First-principles data

r²SCAN+rVV10 predicts that La₆As₃TeS₂ (space group C2/m, #12) has a band centre from the Fermi level (filled shells, As 4p) of -2.57 eV, an electrons per atom (filled shells, Te 5s) of 1.5, a band centre from the Fermi level (filled shells, Te 5s) of -12.08 eV, an electrons per atom (filled shells, Te 5p) of 4.3, a band centre from the Fermi level (filled shells, Te 5p) of -3.84 eV and an electrons per atom (filled shells, S 3p) of 4.6.
r2SCAN gives the (103) ZrCuSiP surface (space group P4/nmm, #129) a surface energy of 1.67 J/m2.
r2SCAN gives Mg₃Ga₂ (space group P4/mbm, #127) a bulk modulus of 52 GPa.
r²SCAN with HSE06 band edges predicts that Al on Ge's site in Ca2GeSiN4 (space group I-4) (in equilibrium with the phases into which the crystal would decompose) has a formation energy with Fermi level at valence band top (charge +3) of 1.34 eV, a formation energy with Fermi level at valence band top (charge +2) of 1.35 eV, a formation energy with Fermi level at valence band top (charge 0) of 2.03 eV and a formation energy with Fermi level at valence band top (charge -1) of 2.92 eV.
r2SCAN predicts that Be₂SiC₂ (space group P-4m2, #115) has a formation energy of 0.00 eV/atom.
r²SCAN+rVV10 gives InAlSnO₅ (space group P-1, #2) a formation energy of -2.30 eV/atom.
r2SCAN gives TiMnIrGe (space group F-43m, #216) a mean longitudinal polar phonon of 41 meV.
r2SCAN gives Ca6IrAg5 (space group Cmmm) a shear modulus of 17.1 GPa, a Young's modulus of 45.5 GPa, a Poisson ratio of 0.33, a density of 5.63 g/cm³, a hydrostatic bulk modulus of 45.1 GPa and a universal anisotropy index of 1.1.
r2SCAN gives Ba2AlTaO6 (space group Fm-3m) an elastic constant (C11) of 270 GPa, an elastic constant (C12) of 133 GPa and an elastic constant (C44) of 141 GPa.
LAK predicts that TiMoCu (space group P4/nmm, #129) has a density of states within about 0.2 eV of the Fermi level of 0.469 states/eV per atom.
r²SCAN+rVV10 gives TcCl₂F₅ (space group P-1, #2) an electron mass (at 19° from the normal to the ab plane) of 4.8 m_e and an electron mass (at 13° from b) of 5.6 m_e.
r²SCAN+U shifted to the HSE06 gap predicts that ZnMnF5 (space group P21/c) has a refractive index at 589 nm (along c) of 1.50, a refractive index at 589 nm (along b) of 1.62 and a refractive index at 589 nm (perpendicular to the bc plane) of 1.62.
r²SCAN+rVV10 predicts that PbS(100) [Fm-3m]/AgBr(100) [Fm-3m], fit 2 has a work of separation of 0.530 J/m², a shortest distance across of 2.62 Å and an interface dipole of -1.06 eV.
r2SCAN predicts that amorphous cobalt-nickel-hafnium (63 at.% Co, 23 at.% Ni and 14 at.% Hf) (remark: a learned potential made the glass; some cells are partly ordered) has a harmonic heat capacity (500 K) of 0.321 J/(g K) and a harmonic heat capacity (600 K) of 0.323 J/(g K).
HSE06 predicts that AgPdBrF₂ (space group Cmcm, #63) has a calculated band gap of 0.00 eV.
Measurements on MgAuGa (P-62m) find a volume of 17.62 Å³/atom (296 K, diffraction). SevenNet-l3i5 (machine-learned potential) gives MgAuGa (space group F-43m, #216) a volume of 20.8 Å³/atom.
PBEsol predicts that PdAu₃In₂ (space group C2/m, #12) has a density of states within about 0.4 eV of the Fermi level of 0.310 states/eV per atom.
r2SCAN predicts that Ca3Al3NbSi2O14 (space group P321) has a rms displacement along one axis at 0 K (Ca) of 0.052 Å, a rms displacement along one axis at 0 K (Al) of 0.045 Å, a rms displacement along one axis at 0 K (Nb) of 0.033 Å, a rms displacement along one axis at 0 K (Si) of 0.042 Å and a rms displacement along one axis at 0 K (O) of 0.058 Å.
HSE06 predicts that L11 PtCu (space group R-3m, #166) has a density of states within about 0.2 eV of the Fermi level of 0.270 states/eV per atom and a mean Fermi velocity of 11.23 10⁵ m/s.
r²SCAN+rVV10 predicts that digallium pentatelluride (Ga₂Te₅) (space group I4/m, #87) has a compliances at 0 K (S11 + S12) of 20.4 1/TPa, a compliances at 0 K (S13) of -3.13 1/TPa and a compliances at 0 K (S33) of 15.0 1/TPa.
r2SCAN predicts that Sr2Ga7Si (space group P-4m2) has an electrons per atom (filled shells, Ga 4s) of 1.1, a band centre from the Fermi level (filled shells, Ga 4s) of -6.78 eV, an electrons per atom (filled shells, Ga 4p) of 2.3, a band centre from the Fermi level (filled shells, Ga 4p) of -3.61 eV, an electrons per atom (filled shells, Si 3p) of 2.7 and a band centre from the Fermi level (filled shells, Si 3p) of -3.64 eV.
the RPA on the bulk modulus (on PBEsol's orbitals) gives NaBi (space group P4/mmm) a bulk modulus by the RPA of 34 GPa.
r2SCAN predicts that the (100) LiCo₂Si surface (space group Fm-3m, #225) (ISPIN = 1) has a surface energy of 2.58 J/m2.
r2SCAN gives YAuOSe (space group P4/nmm, #129) (remark: has imaginary modes) a most imaginary phonon frequency of -78 cm-1, a highest phonon frequency of 582 cm-1 and a highest longitudinal phonon frequency at gamma of 560 cm-1.